Within Tersoff (force field), zinc-blende GaAs (F-43m) (+1.5% uniaxial strain along [001]) is found to have a volume of 22.7 Å³ per atom. In experiments on unstrained GaAs (F-43m), the volume is 22.59 Å³/atom (diffraction).

Within DFT (PBEsol), HfSnW2O10 (Pm) is found to have a volume of 12.8 Å³ per atom.

B2 IrAl (at 5 GPa) was studied in MS2, where its volume equals 13.1 Å³ per atom.

GdRe4GeSi (#10) was studied in r2SCAN meta-GGA, where its volume equals 16.4 Å³ per atom.

Ru2Pt (P-3m1) was studied in CHGNet 0.3.0 (machine-learned potential), where its volume equals 14.6 Å³ per atom.

Within r2SCAN+rVV10, Th2C15 (#12) (no spin) is found to have a volume of 11.0 Å³ per atom.

Within r2SCAN+rVV10, RbPb2Cl5 (I4/mcm) is found to have a volume of 27.8 Å³ per atom.

Within r2SCAN+rVV10, K2GeAs2 (#115) is found to have a volume of 27.2 Å³ per atom. As measured, K2GeAs2 (Ibam) has a volume of 30.58 Å³/atom (diffraction).

Within DFT (PBEsol), lutetium monohydride (#166) is found to have a volume of 15.4 Å³ per atom.

RbGaGe2O6 (#43) was studied in r2SCAN meta-GGA, where its volume equals 17.5 Å³ per atom.

Within DFT-LDA, wurtzite zinc(II) sulfide (+3% biaxial strain in the (0001) plane) is found to have a volume of 19.4 Å³ per atom. When unstrained ZnS (P63mc) is measured, the volume is 19.81 Å³/atom (diffraction).

Within r2SCAN+rVV10, Hg3Te2I2 (I213) is found to have a volume of 35.6 Å³ per atom. Experiment gives Hg3Te2I2 (C2/c) a volume of 34.77 Å³/atom (diffraction).

Within r2SCAN meta-GGA, La17Sc15O48 (#2) is found to have a volume of 13.6 Å³ per atom.

Nd2Ni3As4 (C222) was studied in r2SCAN meta-GGA, where its volume equals 17.9 Å³ per atom.

RbSb (P212121) was studied in DFT (PBE), where its volume equals 44.9 Å³ per atom. In the lab, it shows a volume of 42.17 Å³/atom (diffraction).

SmHS (P-6m2) was studied in r2SCAN meta-GGA, where its volume equals 16.3 Å³ per atom.

HfTcP (#62) was studied in DFT (PBE), where its volume equals 15.5 Å³ per atom.

Li3Nb4O8 (P2/m) (no spin) was studied in DFT (PBE), where its volume equals 10.6 Å³ per atom.

YScIn2N4 (#166) (-1.5% uniaxial strain along [11-20]) was studied in r2SCAN meta-GGA, where its volume equals 12.7 Å³ per atom.

KNbWO6 (#46) was studied in r2SCAN meta-GGA, where its volume equals 15.8 Å³ per atom.

Within CHGNet 0.3.0 (machine-learned potential), gold is found to have a volume of 18.2 Å³ per atom. As measured, it has a volume of 16.88 Å³/atom (293 K, diffraction).

wurtzite gallium(III) phosphide was studied in PET-OMAD-S (machine-learned potential), where its volume equals 20.1 Å³ per atom. Measurements on GaP (F-43m) find a volume of 20.24 Å³/atom (diffraction).

Within PET-OMAD-S (machine-learned potential), Mg3In2 (#166) is found to have a volume of 23.0 Å³ per atom.

Within r2SCAN+rVV10, hexagonal antiperovskite Ba3BiN is found to have a volume of 33.5 Å³ per atom.

cadmium telluride (+2.25% biaxial strain in the (111) plane) was studied in Stillinger-Weber (force field), where its volume equals 35.5 Å³ per atom. Experimentally, unstrained CdTe (F-43m) has a volume of 34.01 Å³/atom (diffraction).

FeNiP (#189) was studied in r2SCAN meta-GGA, where its volume equals 10.9 Å³ per atom.

cesium octafluororhenate(VII) (#89) was studied in DFT (PBE), where its volume equals 18.6 Å³ per atom.

Within Stillinger-Weber (force field), ZnCdS2 (P-4m2) is found to have a volume of 22.2 Å³ per atom.

CaZn2P2 (#164) was studied in DFT (PBE), where its volume equals 19.4 Å³ per atom. When it is measured, the volume is 19.31 Å³/atom (diffraction).

AlCu (#187) was studied in DFT (PBE), where its volume equals 13.7 Å³ per atom. In the lab, AlCu (C2/m) shows a volume of 14.03 Å³/atom (diffraction).

indium(III) phosphide (at 2 GPa) was studied in MACE-MPA-0+D3(BJ) (machine-learned potential), where its volume equals 25.3 Å³ per atom. As measured, InP (F-43m) at ambient pressure has a volume of 25.41 Å³/atom (diffraction).

KCuP (P63/mmc) was studied in r2SCAN meta-GGA, where its volume equals 22.6 Å³ per atom.